Ir1 Nb1 O9 W1 (P3), neutral native W interstitial, 36-atom cell by HSE03 -> density of electronic states g(E) within roughly 0.4 eV on either side of the Fermi level 0.332 states/eV per atom
CrMoP2 (P-3m1), 3 + 3 superlattice by vdW-DF2 -> density of electronic states g(E) within roughly 0.4 eV on either side of the Fermi level 0.565 states/eV per atom
AsGa<sub>2</sub>P<sub>5</sub>Sb<sub>4</sub> (P3m1), at the lattice parameters of Ga<sub>2</sub>Al<sub>4</sub>P<sub>5</sub>As by MGGAC -> density of electronic states g(E) within roughly 0.4 eV on either side of the Fermi level 0.376 states/eV per atom
AlCa<sub>2</sub>Ge<sub>3</sub>Zn<sub>4</sub> (P-4m2), neutral Ge-site vacancy (4-fold site), simulation box of 40 atoms by r2SCAN -> density of electronic states g(E) within roughly 0.4 eV on either side of the Fermi level 0.208 states/eV per atom
AgAl<sub>2</sub>Ti (P4/mmm) by LDA -> density of electronic states g(E) within roughly 0.4 eV on either side of the Fermi level 0.531 states/eV per atom
Mo3ReS4Se4 (P3m1), Te substituting for Se (site 3 of 4), 1 in 12 by r²SCAN+D3(BJ) -> density of electronic states g(E) within roughly 0.4 eV on either side of the Fermi level 0.352 states/eV per atom
Pt<sub>3</sub>Se<sub>8</sub>Ti (P-3m1), neutral F interstitial, simulation box of 36 atoms by vdW-DF3-opt2 -> density of electronic states g(E) within roughly 0.4 eV on either side of the Fermi level 0.197 states/eV per atom
AlGeMn (Pmmn), ↑↑↓↓ by SOGGA -> density of electronic states g(E) within roughly 0.4 eV on either side of the Fermi level 0.556 states/eV per atom, maximum site-projected spin moment 1.931 μB; vs lab value: AlGeMn (P4/nmm): ordered moment 1.4 μB (powder, for Mn, neutron diffraction)
Si<sub>3</sub>Sn<sub>2</sub> (Cm), Sb dopant on a Sn site (site 1 of 4), on 1 of 12 sublattice sites by r2SCAN -> density of electronic states g(E) within roughly 0.4 eV on either side of the Fermi level 0.187 states/eV per atom
Mg<sub>2</sub>NSr<sub>6</sub> (Fm-3m), neutral Sr self-interstitial, simulation box of 36 atoms by r2SCAN -> density of electronic states g(E) within roughly 0.4 eV on either side of the Fermi level 0.861 states/eV per atom
Hf<sub>3</sub>Nb<sub>5</sub>Ru<sub>4</sub> (I4/mmm), -2% uniaxial strain parallel to [001] by PBEsol -> density of electronic states g(E) within roughly 0.4 eV on either side of the Fermi level 0.825 states/eV per atom, total energy per atom referenced to zero strain 3.529 meV atom⁻¹, σ (uniaxial, tension positive) -3.165 GPa
Sc2SiS (Cmcm) by HISS -> density of electronic states g(E) within roughly 0.4 eV on either side of the Fermi level 0.374 states/eV per atom
Al<sub>3</sub>Sc<sub>2</sub>Zn (R-3m), Nb dopant on a Sc site, on 1 of 8 sublattice sites by r²SCAN+SOC -> density of electronic states g(E) within roughly 0.4 eV on either side of the Fermi level 0.592 states/eV per atom
AgIn<sub>5</sub> (I4/mcm) by GAM -> density of electronic states g(E) within roughly 0.4 eV on either side of the Fermi level 0.379 states/eV per atom
GeHfMo (Pnma), +1% biaxial strain parallel to (010) by r2SCAN -> density of electronic states g(E) within roughly 0.4 eV on either side of the Fermi level 0.428 states/eV per atom, total energy per atom referenced to zero strain 2.863 meV atom⁻¹, half-trace of the in-plane stress tensor (compression negative) 2.695 GPa
Hf<sub>2</sub>Rh<sub>5</sub>V (Pbam), Zr dopant on a Hf site, on 1 of 8 sublattice sites by r²SCAN+rVV10+SOC -> density of electronic states g(E) within roughly 0.4 eV on either side of the Fermi level 0.655 states/eV per atom